First-principles data

yavapaiite-type BaGe(PO4)2, H_i center by r2SCAN with HSE06 band edges → zero phonon line (hole capture at charge -1) 4.12 eV, relaxation energy (hole capture at charge -1) 2.61 eV, emission peak if radiative (hole capture at charge -1) 1.51 eV, emission width at 300 K (hole capture at charge -1) 1.00 eV
Tl2Sn2Se3 in C2/m by r2SCAN+rVV10 → nearest neighbours (Sn–Se) 2.69 Å, nearest neighbours (Tl–Se) 3.04 Å
niobium phosphide in I4_1md by PBEsol → elastic constant C44 111.7 GPa, Poisson's ratio (Hill average) 0.261, longitudinal speed of sound in a polycrystal 7.343 km/s, transverse speed of sound in a polycrystal 4.176 km/s, elastic Debye temperature 553.8 K [expt.: C44 = 109 GPa (tetragonal non-centrosymmetric, single crystal, 77 K, ultrasound pulse-echo)]
CuHg2AlSe4 in I-4, holes by HSE06 + SOC → highest power factor over relaxation time (with a coefficient of at least 100 microvolt per K, 300 K) 8.6 ×10¹⁰ W/(m K² s)
Ba3FeSn2O9 in P-3m1 by r2SCAN+U → log moment slope with log volume 0.37, hydrostatic bulk modulus 149 GPa
ZrB12 on α-Ga2O3(11-20) by r2SCAN → interface energy -1.37 J/m²
PaNi2OsBe2 in Cmmm by LDA → density 12.60 g/cm³, energy above competing phases 24 meV/atom, states at Fermi level 0.51 per eV per atom
TiAgAu in I4mm by AM05 → density of states within about 0.2 eV of the Fermi level 0.697 states/eV per atom, mean Fermi velocity 1.787 10⁵ m/s, spin polarisation near the Fermi level 16.30 %, largest spin moment on one atom 0.235 μB